Simulation summary

Within r²SCAN, fluorite-type NbH2 in Fm-3m is found to have a magnetization M of 0.00 μ_B/atom.

A (010)-oriented surface of dilithium cuprate (Li2CuO2) in Immm (slab thickness = 7.4 Å) was studied in r²SCAN, where its surface ionization potential (IP) equals 3.85 eV.

Within PBEsol with the coupling to phonons, LiTiNb2In2 in P4mm is found to have a Sommerfeld coefficient of 16.43 mJ/(mol K²).

Within PET-MAD (on structures that it relaxed, not DFT), the (130) surface of V3GeN in Cmcm is found to have a dissociative adsorption barrier of gas-phase N2 (MLIP, on MLIP-relaxed structures) of 0.08 eV and an activation energy for N2* dissociation (ML potential energies and geometries) of 0.82 eV.

F2K in P4/mmm was studied in PBE, where its formation enthalpy equals -1.87 eV per atom.

Within r²SCAN, CuN3Sr3Zn in I4mm is found to have a magnetization M of 0.00 μ_B/atom.

ordered Sr0.5Ca0.5SiN2 in Pc was studied in HSE06, where its calculated min. direct gap equals 4.46 eV.

ordered ZnS0.5Te0.5 in P3m1 was studied in PBEsol, where its bulk modulus equals 60 GPa.

Within PBEsol, ordered In0.5Sc0.5N in P-4m2 (cell parameters taken from InGaN2) is found to have an electron effective mass m* of 0.30 m₀.

Within PBE, B8Rh8Y3 in C222 is found to have a magnetization M of 0.00 μ_B/atom.

chalcopyrite copper gallium ditelluride was studied in PET-OMAD-S (machine-learned potential), where its bulk modulus equals 53 GPa. Experiment gives it a bulk modulus of 44 GPa (chalcopyrite).

ordered AlAs0.5Sb0.5 in P-4m2 was studied in GW (G0W0 from PBE), where its calculated electronic band gap equals 1.32 eV.

Within r2SCAN with spin-orbit coupling, ordered Ba0.25Sr0.25Ca0.5Te in P63/mmc is found to have a valence-band-edge spin splitting calculated with r²SCAN of 0.000 meV, a Rashba parameter at the VBM (r2SCAN) of 0.00 eV Å, a spin splitting at the bottom of the conduction band with the r2SCAN meta-GGA of 0.000 meV, a Rashba coupling strength α_R at the bottom of the conduction band in r2SCAN of 0.00 eV Å and a ΔE_valley (VBM, r2SCAN) of 0.000 meV.

Within r²SCAN, AuAlBr4 in P-42c is found to have a calculated electronic band gap of 2.28 eV.

Within PBE+D3(BJ), a 2D slab of FeNbSe4 in Cm (thickness 1 layer) is found to have an energy of cleavage of 0.51 J m⁻².

Within r²SCAN, PbO2 in Pnma is found to have a weight fraction released as O2 in the first step of 4.5 %.

Within r2SCAN+rVV10, ordered KNaSe1.5S1.5 in P21 is found to have a calculated electronic band gap of 1.26 eV.

Within PBEsol, NaCuO2 in C2/m is found to have a softest optical mode frequency at q = 0 (negative if unstable) of 149.6 1/cm, an orientation-averaged phonon thermal conductivity at 300 K of 16.51 W/mK and a mean phonon thermal conductivity κ_ph at 300 K, excluding phonon-isotope scattering of 16.65 W/mK.

Within MACE-MPA-0+D3(BJ) (machine-learned potential), LiO3Br in R3m is found to have a softest optical mode frequency at q = 0 (negative if unstable) of -32.74 1/cm.

Ag2O13S4 in P1 was studied in r2SCAN+rVV10, where its magnetization M equals 0.00 μ_B/atom.

CuF4K in Cmc21 was studied in r2SCAN+rVV10, where its largest atom-resolved magnetic moment equals 1.11 μ_B, its saturation magnetization equals 0.00 T and its energy of the lowest non-ferromagnetic order relative to the ferromagnetic state equals -185 meV per magnetic atom.

NbO2F in P3121 (no spin) was studied in r2SCAN+rVV10, where its crystal density equals 4.01 g/cm³ and its cohesive energy of the solid equals 6.45 eV per atom. Experiment gives NbO2F (Pm-3m) a density of 4 g/cm³.

Within GW (G0W0 from PBE), rock-salt strontium monotelluride in Fm-3m (-1% uniaxial strain parallel to [001]) is found to have a calculated electronic band gap of 2.67 eV. Experimentally, unstrained SrTe (Fm-3m) has a smallest direct gap of 3.6 eV (optical spectroscopy).

Within r²SCAN, 2H-carborundum is found to have a formation enthalpy of -0.29 eV per atom. When SiC (3C, F-43m) is measured, the formation enthalpy is -62.7 kJ/mol (298 K).